Computed values

Formula  Space group  Case  Theory  Average volume per atom [Å³ per atom]  observed
Sr₂PdAu₇  P-4m2, tetragonal  -  DFT (r2SCAN)  22  -
Pd₂CuIn  P4/mmm, tetragonal  -  PET-OMat-S (machine-learned potential)  16  -
LaAl5  Cmcm  -  DFT (r2SCAN)  20  -
Ga₂Al₃BAs₆  Cm, monoclinic  -1.2% biaxial strain in the (010) plane  PET-OMAD-S (machine-learned potential)  21  -
stannite Cu2CdSnS4  I-42m  -1% uniaxial strain along [100]  MS0  21  -
Sn2ZrS2Se4  P-3m1  -  r2SCAN+rVV10  25  -
ThCoSb  F-43m, cubic  -  DFT (r2SCAN)  23  -
C₂H₉N₄Te₄P  Cc, monoclinic  -  r2SCAN+D3(BJ)  17  -
BaMgPt₂In  I-4m2, tetragonal  -  DFT-PBEsol  23  -
KAgTiF6  P312  -  DFT (r2SCAN)  17  -
C₆H₈N₁₀O₁₀  P-1, triclinic  +1% biaxial strain in the (001) plane  HSE06+D3  10  unstrained C6H8N10O10 (P-1): volume = 10.11 Å³/atom (173 K, diffraction)
HfPt₂Ag  I4/mmm, tetragonal  -  DFT (r2SCAN)  17  -
LaY2Sn  P4/mmm  -  DFT (r2SCAN)  30  -
BeAg2SnS4  I-42m  -  MS0  21  -
FeScF5  P21/c  -  r2SCAN+U  14  -
MgZrGa₂  P4/mmm, tetragonal  -  DFT (r2SCAN)  18  -